Calculated properties

## cubic double perovskite barium zinc tungstate
hybrid DFT (HSE06) results
volume per atom: 13.4 Å^3/atom
experimental value: volume 13.37 Å³/atom (diffraction)

## Na₂Fe₇F₁₈ (P1, #1)
r2SCAN+U results
volume per atom: 12.6 Å^3/atom

## Ca₂BN₂Cl (Pnma, #62)
DFT (PBEsol) results
theoretical density: 2.58 g/cc
experimental value: Ca2BN2Cl (orthorhombic): density 2.523 g/cm³ (from X-ray cell)

## Pb2SnF6 (Cmcm)
r2SCAN+rVV10 results
enthalpy of formation: -2.51 eV/atom

## KCrF₅ (C2/c, #15)
r2SCAN+U results
theoretical density: 3.06 g/cc

## NaMn₂AsTe (P4mm, #99)
hybrid DFT (HSE06) results
computed band-gap energy: 1.53 eV

## TiWTaC (P-6m2, #187)
PET-OMAD-S (machine-learned potential) results
lowest ω_opt(Γ) (< 0 if imaginary): -41.79 cm⁻¹

## ThCr2Si2-type SrCo₂Si₂ (I4/mmm, #139)
PET-OMAD-S (machine-learned potential) results
volume per atom: 15.9 Å^3/atom

## Ga₂Al₃B₃N₈ (Pm, #6)
DFT (PBEsol) results
ε(0): 11.8

## CaMg₂Pt₂ (P4/mmm, #123)
DFT (r2SCAN) results
computed band-gap energy: 0.00 eV

## MoIrCo₂ (P4/mmm, #123), using the TaIrCo₂ cell parameters
DFT (PBEsol) results
DOS near E_F (about ±0.2 eV): 0.888 states/eV per atom
⟨v_F⟩: 2.814 10⁵ m/s
spin polarization near E_F: 8.31 %
largest single-site spin moment (m_max): 0.426 μB

## NaHfI₅ (C2/m, #12)
DFT (r2SCAN) results
enthalpy of formation: -1.17 eV/atom

## Cs₃Na₂ZrAs₃ (C2/m, #12)
DFT (PBE) results
volume per atom: 35.3 Å^3/atom

## UFeAl (P-62m, #189)
DFT (r2SCAN) results
remark: the crystal is unstable
energy release (−ΔE) for reaction with water ice: 4.20 eV per molecule

## dolomite-type barium titanium borate, temperature: 300
Boltzmann equation in PET-OMat (on a structure that the potential relaxed and DFT didn't) results
lowest principal lattice thermal conductivity (LTC) at 300 K from a phonon BTE calculation with a machine learning potential (MLP): 1.50 W/(m·K)
isotropic average of κ_l at 300 K in the absence of isotopic disorder (MLFF-based Boltzmann transport calculation): 2.40 W/(m·K)
phonon ⟨Γ/ω⟩ at 300 K (MLIP, BTE): 4.6 %

## LiSrScF₆ (P312, #149)
DFT (r2SCAN) results
theoretical density: 3.32 g/cc
formation energy ΔE_cp relative to the most competing phases: 29 meV atom⁻¹
crystal binding energy relative to isolated atoms: 5.41 eV/atom